Calculated properties

When rhombohedral Y<sub>3</sub>Rh<sub>8</sub>In (space group No. 160) is calculated with DFT-r2SCAN, the field gradient Vzz (In) is -0.22 ×10²¹ V/m², the field gradient's asymmetry (In) is 0.00, the quadrupole coupling size (In) is 4.04 MHz and the highest NQR line (In) is 0.673 MHz.
We ran DFT-r2SCAN on rhombohedral NaSr<sub>3</sub>RuO<sub>6</sub> (space group No. 167) (at 600 K) and found that its cubic forces at classical thermal displacements percent of harmonic is 23, its four phonon percent of heat carrying phonons scattering is 10 and its tunnelling percent of conductivity is 18.
We ran DFT-r2SCAN on monoclinic ZrAu<sub>2</sub>Zn<sub>6</sub> (space group No. 12) and found that its states at Fermi level with spin-orbit coupling is 0.31 per eV per atom.
We ran DFT-r2SCAN on Y2InAl2 (space group P4/mbm) and found that its absorption of a small sphere in water (400 to 700 nm) is 14 μm²/μm³ and its absorption of a small sphere in water (700 to 1350 nm) is 5.4 μm²/μm³.
We ran r²SCAN+U on cubic Ba<sub>2</sub>CrPuO<sub>6</sub> (space group No. 225) and found that its calculated least direct gap is 1.03 eV.
When tetragonal Pb<sub>2</sub>B<sub>2</sub>S<sub>5</sub> (space group No. 92) is calculated with DFT-HSE06, the calculated least direct gap is 2.47 eV, the calculated band gap with spin-orbit coupling is 1.97 eV and the calculated least direct gap with spin-orbit coupling is 2.01 eV.
When tetragonal SrReGe (space group No. 129) is calculated with DFT-PBEsol, the lowest optical phonon at the zone centre (negative if imaginary) is -101.6 cm⁻¹.
When AlF3 (R-3c) is measured, the bulk modulus is 53.06 GPa (powder, 295 K, diamond-anvil X-ray diffraction). We ran DFT-r2SCAN on orthorhombic AlF<sub>3</sub> (space group No. 65) and found that its bulk modulus is 89 GPa.
When hexagonal YHg<sub>2</sub> (space group No. 191) is calculated with DFT-r2SCAN, the shear modulus is 35 GPa and the Young's modulus is 90 GPa.
We ran r²SCAN+D3(BJ) on trigonal Sn<sub>3</sub>S<sub>2</sub>Se<sub>4</sub> (space group No. 156) and found that its density is 5.399 g/cm³, its mean distance to the nearest neighbour is 2.656 Å, its lattice constant a is 3.771 Å, its lattice constant c is 18.39 Å and its mean distance from the Sn site to its 6 nearest neighbours is 2.665 Å.
We ran DFT-HSE06 on the Be<sub>B</sub>–V<sub>B</sub> complex in h-BN (remark: Be_B–v_B(-3) may not be converged; Be_B–v_B can rearrange into a lower defect) and found that its transition level above valence band (-2/-3) is 4.54 eV and its transition level below conduction band (-2/-3) is 1.01 eV.
When rhombohedral Co<sub>5</sub>PdPt<sub>2</sub> (space group No. 160) is calculated with SevenNet-l3i5 (machine-learned potential) (remark: without LO-TO splitting), the top optical phonon is 274 cm-1.
We ran DFT-r2SCAN on hexagonal CsBrCl<sub>2</sub> (space group No. 194) and found that its mean electron mass is 1.90 m_e.
When tetragonal LaBiThO<sub>2</sub> (space group No. 107) is calculated with DFT-HSE06, the net moment is 0.00 μB/atom.
When Au on Zr's site in amorphous ZrO2 is calculated with DFT-HSE06 (remark: this method failed its lab check; a learned potential made the glass), the standard deviation over sites of the transition level above valence band (0/-1) is 0.30 eV, the standard deviation over sites of the transition level above valence band (-1/-2) is 0.20 eV, the standard deviation over sites of the transition level above valence band (-2/-3) is 0.43 eV and the standard deviation over sites of the transition level above valence band (-1/-3) is 0.31 eV.
When RhPO4 (space group Imma) is calculated with DFT-r2SCAN, the nearest neighbours (P–O) is 1.49 Å and the nearest neighbours (Rh–O) is 2.01 Å.
When rhombohedral AuScSe<sub>2</sub> (space group No. 166) is calculated with r²SCAN+rVV10, the distance to the next valence band is 0.00 eV.
When tetragonal CaNi<sub>4</sub>As<sub>2</sub> (space group No. 136) is calculated with DFT-r2SCAN, the states at the Fermi level is 0.70 per eV per atom.
We ran r²SCAN+U on a random alloy of Ta2V0.917Mg0.083O6 (space group P42/mnm) and found that its mixing energy is 0.1 meV/atom, its interaction parameter is 0.008 eV per shared site, its density is 8.07 g/cm³ and its volume above Vegard's law is 0.0 %.
When rhombohedral InSbF<sub>6</sub> (space group No. 148) (on the lattice of InAsF6) is calculated with DFT-HSE06 (remark: doubtful: two programs disagree under PBEsol), the mean electron mass is 0.79 m_e.
We ran DFT-r2SCAN on rhombohedral Li<sub>4</sub>CaAs<sub>2</sub> (space group No. 166) and found that its hole mass (harmonic mean over directions) is 0.367 m_e.
We ran DFT-r2SCAN on La4Pt6O19 (space group I23) and found that its magnetisation is 0.063 T and its spin polarisation at Fermi level is -99 %.
When Ca2ZnGe (space group P21/m) is calculated with DFT-r2SCAN, the absorption of a small sphere in water (400 to 700 nm) is 20 μm²/μm³ and the absorption of a small sphere in water (700 to 1350 nm) is 3.2 μm²/μm³.
We ran r²SCAN+rVV10 on a film of P6<sub>3</sub>/mmc CuScO<sub>2</sub>(11-20) on P4/nmm SrHCl(001) and found that its work of separation is 0.512 J/m², its shortest distance across is 2.56 Å and its interface dipole is -0.395 eV.